## Nb2MoTe2Se4 (R3m)
HSE06 results
computed band gap: 0.0 eV

## Au₂RhTa (I-4m2)
r2SCAN results
computed band gap: 0.0 eV

## ZnBe2Se3 (Cc)
HSE06 results
computed band gap: 3.5 eV

## Bi4As2Se3 (P-3m1)
HSE06 results
computed band gap: 0.6 eV

## NiPbK₂O₄ (C2)
HSE06 results
computed band gap: 1.8 eV

## MnTaSe₅ (P2₁/m), +1.5% strain along [010], no Poisson relaxation
r2SCAN+rVV10 results
remark: not the ground state
computed band gap: 0.0 eV

## In₂BeS₄ (I-4)
HSE06 results
computed band gap: 2.9 eV

## K₃NaTe₂O₆ (P-3)
HSE06 results
computed band gap: 4.5 eV

## SrInAsO (P63mc)
r2SCAN results
computed band gap: 1.4 eV

## Fe₃Si₄(001) surface (C2/m), 13.3-Å-thick slab
HSE06 results
computed band gap: 0.0 eV

## RhNbTaTi (F-43m)
PBEsol results
computed band gap: 0.0 eV

## Ruddlesden-Popper Ti₂Ca₃O₇
PBE0 results
computed band gap: 4.8 eV
measured: band gap = 3.94 eV (single crystal, 300 K, optical absorption)

## corundum-type In₂S₃
HSE06 results
computed band gap: 1.4 eV
measured: In2S3 (β, I41/amd): band gap = 2.0 eV

## ZrNbMoPd (F-43m)
LDA results
computed band gap: 0.0 eV

## Y₅S₄ (R-3m)
HSE06 results
computed band gap: 0.0 eV

## PbCu₃Pd₄ (I4/mmm), in the Pd₄Cu₃Ge lattice
PBEsol results
computed band gap: 0.0 eV

## CoMn₂ (P-3m1)
r2SCAN results
computed band gap: 0.0 eV

## orthorhombic perovskite ScLaO₃
PBE0 results
computed band gap: 6.6 eV
measured: band gap = 6.0 eV (onset of optical conductivity)

## Ta₂CrS₆ (C2/m)
HSE06 results
computed band gap: 0.0 eV

## TiNb4N5 (C2/m), at 3 GPa
PBEsol results
computed band gap: 0.0 eV

## MnAgLa₂Se₅ (Cmcm)
HSE06 results
computed band gap: 0.0 eV

## Cd12Zn3InNTe15 (R3m)
HSEsol results
computed band gap: 1.2 eV

## Ca2CuN (Cmcm)
HSE06 results
computed band gap: 0.0 eV

## AlLi₂BaS₄ (I222), in the BaAg₂AlS₄ lattice
HSE06 results
computed band gap: 0.0 eV

## KAs₄O₆At (P6/mmm)
HSE06 results
computed band gap: 3.3 eV

## GaZn₃Nb₂ (R-3m)
r2SCAN results
computed band gap: 0.0 eV

## Cu8AgAu (P2/m)
HSE06 results
computed band gap: 0.0 eV

## BaLiH₃ (Pm-3m)
r2SCAN results
computed band gap: 2.9 eV

## GaHg₂AgTe₄ (I-42m), (001) biaxial strain, ε_∥ = +2.4%, ε_⊥ = 0
r2SCAN+D3(BJ)-ATM+SOC results
computed band gap: 0.0 eV

## PtPr₃I₃ (I4₁32)
HSE06 results
remark: 4f levels left out
computed band gap: 0.0 eV

## BaScB₂O₆ (R-3)
HSE06 results
computed band gap: 0.0 eV

## PaCsCl₅ (C2/c)
HSE06 results
computed band gap: 3.3 eV